TiTa5 in C2/m | DFT-r2SCAN | volume: 17.9 Å³ per atom
Cu2Au in P-3m1 | DFT-r2SCAN | volume: 13.8 Å³ per atom
PbSnHgMgP4 in I-4 | PBEsol+D3(BJ) | volume: 25.0 Å³ per atom
AgZrMg in P4/nmm | DFT-r2SCAN | volume: 20.4 Å³ per atom
Ru2ScGeP in I4mm | PET-MAD-S 1.6 (machine-learned potential) | volume: 15.8 Å³ per atom
NaAgAl3Si in P4/nmm | DFT-r2SCAN | volume: 19.6 Å³ per atom
Ta2Pb2O7 in C2/m | MACE-MPA-0 (machine-learned potential) (remark: doubtful: it relaxed to a cell whose proportions differ from the given one's by over 8%) | volume: 19.0 Å³ per atom
RuNbSi2 in P4/nmm | PET-OMat-S (machine-learned potential) | volume: 15.2 Å³ per atom
SmB6O8[B(OH)3](OH)5 in P-1 | r2SCAN+rVV10 | volume: 8.9 Å³ per atom
PdTeI in P42/mmc | r2SCAN+rVV10 | volume: 29.4 Å³ per atom
CaLa2Ir in R3m, at 6 GPa | DFT-r2SCAN | volume: 31.2 Å³ per atom
NiCoB2 in Amm2 | DFT-PBEsol | volume: 7.7 Å³ per atom
PbTl2Rb2Br6 in C2/m | r2SCAN+rVV10 | volume: 38.8 Å³ per atom
monoclinic HfO2 in P21/c, at 2 GPa | vdW-DF2 | volume: 12.1 Å³ per atom [experimental value: HfO2 (P21/c) at ambient pressure: volume 11.53 Å³/atom (diffraction)]
V2Ru5GaB2 in P4/mbm | DFT-r2SCAN | volume: 12.1 Å³ per atom
Ca2Fr3H7 in I4/mmm | DFT-r2SCAN | volume: 22.5 Å³ per atom
CuAgCaSi2 in F222 | r2SCAN+D3(BJ) | volume: 17.2 Å³ per atom
CuBi6Ag5Cs12Br36 in C2/m | DFT-HSE06 | volume: 37.1 Å³ per atom
W3Sc2O12 in Pbcn, nonmagnetic calculation | DFT-r2SCAN | volume: 18.4 Å³ per atom [experimental value: W3Sc2O12 (Pbcn): volume 18.19 Å³/atom (11 K, diffraction)]
Ni2DyP2 in I4/mmm | MACE-MPA-0 (machine-learned potential) | volume: 14.1 Å³ per atom
Y2CuAl3 in P63/mmc | DFT-r2SCAN | volume: 19.2 Å³ per atom
RuB3 in P-6m2 | DFT-r2SCAN | volume: 8.3 Å³ per atom
AuNiCs2O4 in Fdd2 | r2SCAN+U+rVV10 | volume: 24.3 Å³ per atom
AgCuSb in I4/mmm | DFT-r2SCAN | volume: 18.9 Å³ per atom